Computed values

Calculations on Ba4Ir3O10 (Cmce) with r²SCAN yield a wavelength of the dip in reflectivity of 660 nm and a reflectance at the local minimum of the reflection spectrum of 7 %. Calculations on Sb incorporated on the W site in a-O-W (25 at.% W, balance O) (site-to-site average) with r²SCAN (remark: the same calculation in HSE06 failed its lab check; a learned potential made the glass) yield an E(0/-) - E_VBM of 0.66 eV, an E(-/2-) - E_VBM of 2.75 eV, an E(2-/3-) - E_VBM of 1.68 eV and an E(-/3-) - E_VBM of 2.22 eV. Calculations on HfTa2W3 (Cmm2) with r²SCAN yield a V/N of 17.4 Å^3/atom. Calculations on AgMgF3 (R-3c) with r²SCAN yield a bandgap (r2SCAN, SOC not included) of 2.76 eV. Calculations on electrons in Bi6HfO8(PO4)2 (C2) with r2SCAN+SOC yield a thermoelectric power at 600 K and a carrier density of 1e+18 cm⁻³ of -597 μV/K, a thermoelectric power at 600 K and a carrier density of 1e+19 cm⁻³ of -399 μV/K, a thermoelectric power at 600 K and a carrier density of 1e+20 cm⁻³ of -204 μV/K and a thermoelectric power at 600 K and a carrier density of 1e+21 cm⁻³ of -39 μV/K. Calculations on RuAsTe (P2_1/c) with r²SCAN yield an average on-site force constant of Ru of 262 N/m, an average on-site force constant of As of 162 N/m and an average on-site force constant of Te of 221 N/m. With GGA-PBEsol, we obtain for CsVAsPS7 (P1) a V/N of 25.4 Å^3/atom. When unstrained GeO2 (P42/mnm) is measured, the volume is 9.26 Å³/atom (diffraction). Calculations on GeO2 (C2/m) (uniaxial strain ∥ [001]: +1%) with rigid-ion Morse (force field) yield a V/N of 24.0 Å^3/atom. With TM, we obtain for CrAu5 (Cmmm) (uniaxial strain ∥ [010]: -1.2%) an average DOS within approximately ±0.2 eV of the Fermi level of 0.407 states/eV per atom, a spin polarization around the Fermi energy of 2.12 % and a maximum site-projected spin moment of 3.697 μB. With r2SCAN+rVV10, we obtain for TaBr5 (C2/m) an electron occupation of the 5d subshell per tantalum atom of 3.4, an electron occupation of the 4p subshell per bromine atom of 5.2 and a DOS-weighted average of E − E_VBM over occupied Br 4p states of -1.88 eV. With HSE, we obtain for Hf5TiN6 (P-6m2) an average DOS within approximately ±0.4 eV of the Fermi level of 0.194 states/eV per atom. With r²SCAN, we obtain for a (100) slab of Ba2LaReO6 (P2_1) a r2SCAN molecular adsorption energy of H2 of -0.13 eV. Calculations on ordered Hg0.25Zn0.75Se (Pmn2_1) (at a temperature of 300 K) with r2SCAN+rVV10 yield a lattice heat conductivity of 2.6 W/mK, a κ_L (isotopically pure) of 2.6 W/mK, a phonon thermal conductivity κ_ph in grains of size 100 nm of 1.5 W/mK, a phonon thermal diffusivity of 1.6 mm²/s, a constant-volume heat capacity of 1.65 MJ/(m³ K) and an anharmonic phonon line width in % of frequency (heat-capacity-weighted average) of 2.4. With r²SCAN, we obtain for NaOs2F11 (I4/mcm) a nearest-neighbour bond length d(Os–F) of 1.82 Å and a nearest-neighbour bond length d(Na–F) of 2.52 Å. With HSE, we obtain for C15H15N3S (P-1) a theoretical min. direct gap of 3.52 eV and a theoretical band gap in the presence of spin-orbit coupling of 3.36 eV. With r²SCAN, we obtain for CaRh2P2 (I4/mmm) a phonon cutoff energy of 52 meV. With r²SCAN, we obtain for SrRhCuSb2 (P4/nmm) an unscreened free-carrier plasma energy ħω_p of 3.95 eV, a lowest bare plasma energy over all polarisations of 1.64 eV, a lowest plasmon excitation energy of 13.78 eV, a LSPR quality factor −ε′/ε″ (λ = 633 nm) of 0.30, a total solar absorptance of an opaque surface of 41 % and a daylight transmittance of a 10 nm film of 42 %. With GGA-PBEsol, we obtain for Na2NiS2 (Ibam) (remark: not the ground state) an E_f of -0.75 eV atom⁻¹. Calculations on NdO (Fm-3m) with r²SCAN yield a V/N of 15.9 Å^3/atom. With r²SCAN, we obtain for Nd4HgTe3 (Cmmm) a plasma frequency anisotropy ω_p,mid/ω_p,max along the principal axes of 0.84, a solar absorptance of a flat surface of 55 %, a luminous transmittance in daylight (10 nm film) of 49 %, a LSPR quality factor −ε′/ε″ (λ = 300 nm) of 0.00, a R at 300 nm of 29 % and a difference in %R between polarizations (λ = 300 nm) of 3 points. With r2SCAN+U, we obtain for YCrTiO5 (Pbam) (at a temperature of 600 K) a frequency at 50% cumulative lattice thermal conductivity of 78 1/cm and a frequency at 90% cumulative lattice thermal conductivity of 338 1/cm. Calculations on CsBiSiS4 (P2_1/c) with r2SCAN shifted to the HSE06 gap+SOC yield a theoretical offset of the absorption onset above the band gap of 0.08 eV, a threshold energy for direct absorption of 10 per micrometer of 2.80 eV, a direct contribution to the absorption coefficient at 589 nm of 0.00 per μm and an ideal solar cell efficiency for a 0.5 μm thick absorber with direct absorption only of 8.1 %. Calculations on RbNa2Ge17 (Fd-3m) with r²SCAN yield a reflectance at 450 nm of 47 %, a reflectance at 550 nm of 41 %, a reflectance at 633 nm of 32 % and a reflectance at 650 nm of 30 %. Calculations on Cs3RbMn2Br9 (P-3m1) with r2SCAN+U+rVV10 yield a nearest-neighbour bond length d(Mn–Br) of 2.55 Å, a nearest-neighbour bond length d(Rb–Br) of 3.25 Å and a nearest-neighbour bond length d(Cs–Br) of 3.74 Å.